First-principles data

[r2SCAN] AgPt₂S₄ (space group P2/m, No. 10): bulk modulus = 92 GPa
[r2SCAN] Mg₄HfPd₁₅ (space group P4/mmm, No. 123): bulk modulus = 150 GPa
[r2SCAN] La3Au4Al2 (space group C2/m): bulk modulus = 82 GPa
[r2SCAN] NbFeRuAl (space group F-43m): bulk modulus = 235 GPa
[r2SCAN+D4] Lu₂Te₅O₁₃ (space group P-1, No. 2): bulk modulus = 48 GPa
[r2SCAN] HoMoN₂ (space group Pnma, No. 62): bulk modulus = 237 GPa
[r2SCAN] Sc₆CoSb₂ (space group P-62m, No. 189): bulk modulus = 78 GPa
[r2SCAN] Mn₃Si₂Se₆ (space group P-31c, No. 163): bulk modulus = 47 GPa
[r2SCAN] ZrTa₂Si (space group Cmcm, No. 63): bulk modulus = 177 GPa
[r2SCAN] Y3NiGa5 (space group P-62m): bulk modulus = 91 GPa
[r2SCAN] Mg₄ZrAu₅ (space group P4/mmm, No. 123): bulk modulus = 99 GPa
[r2SCAN] Ta₄AlC₃ (space group P6₃/mmc, No. 194): bulk modulus = 251 GPa; vs experiment: bulk modulus 261 GPa (powder, anvil cell compression)
[PET-OMat-S (machine-learned potential)] ordered Cd₀.₅Hg₀.₅Te₀.₁₂₅S₀.₈₇₅ (space group P1, No. 1): bulk modulus = 48 GPa
[r2SCAN] PuO(AsO4) (space group C2/c): bulk modulus = 42 GPa
[SevenNet-l3i5 (machine-learned potential)] FeGe₄S₂Te₃ (space group Cm, No. 8): bulk modulus = 30 GPa
[GFN1-xTB (tight binding)] GaAl5P5As (space group Cm): bulk modulus = 69 GPa